DFT results

At the DFT-r2SCAN level, Au$_{4}$AgPt [#36] shows a heat of formation of -0.01 eV/atom. According to DD-RSH-CAM with spin-orbit coupling, hexagonal CdS (lattice parameters and atomic positions from r2SCAN+rVV10) has a computed E$_{g}$^dir of 2.80 eV. When it is measured, the band gap is 2.42 eV. According to HSE06 with spin–orbit coupling, ZrTi2Ni4As4 [Pm] has an undoped electrical conductivity normalised by relaxation time τ (third principal axis, 300 K) of 12 ×10¹⁸ per Ω m s, an undoped electrical conductivity normalised by relaxation time τ (third principal axis, 600 K) of 14 ×10¹⁸ per Ω m s and an undoped electrical conductivity normalised by relaxation time τ (third principal axis, 900 K) of 16 ×10¹⁸ per Ω m s. At the DFT-r2SCAN level, Ag2CuPSe4 [I-4] shows an average electron effective mass of 0.12 m₀. According to DFT-r2SCAN, YSi$_{2}$ [#191] (ε_[1$\bar{1}$00] = +1.2%, uniaxial) has a minimum optical phonon frequency ω$_{min}$ at the Γ point (imaginary modes negative) of 127.3 cm^-1. At the r2SCAN+rVV10 with HSE06 band edges level, the Cu$_{2}$ZnSnSe$_{4}$(100)/ZnSe(100) heterojunction shows a valence band offset E$_{v}$(Cu$_{2}$ZnSnSe$_{4}$) − E$_{v}$(ZnSe) of 0.70 eV and a conduction band offset E$_{c}$(Cu$_{2}$ZnSnSe$_{4}$) − E$_{c}$(ZnSe) of -0.88 eV. At the r2SCAN+rVV10 level, AcH$_{2}$Br [#164] shows an energy above the convex hull of 0.0 meV atom⁻¹, an E$_{coh}$ of 3.78 eV/atom, a density of 6.20 g/cm3 and a formation energy E$_{f}$ calculated with spin–orbit coupling (SOC) of -1.281 eV/atom. At the r2SCAN+rVV10 with HSE06 band edges level, a F$_\text{Te}$ center in MoTe$_{2}$ [#187] (Wyck. 2h, x/a = 1/3, y/b = 2/3, z/c = 0.08, growth limit with the lowest defect E$_{f}$) shows an E$_{f}$(q = +1, E$_{F}$ = E$_{VBM}$) of 1.19 eV, an E$_{f}$(q = 0, E$_{F}$ = E$_{VBM}$) of 1.91 eV and an E$_{f}$(q = -1, E$_{F}$ = E$_{VBM}$) of 3.22 eV.